The electron affinity is 0.50 eV for K and 0.28 eV for B.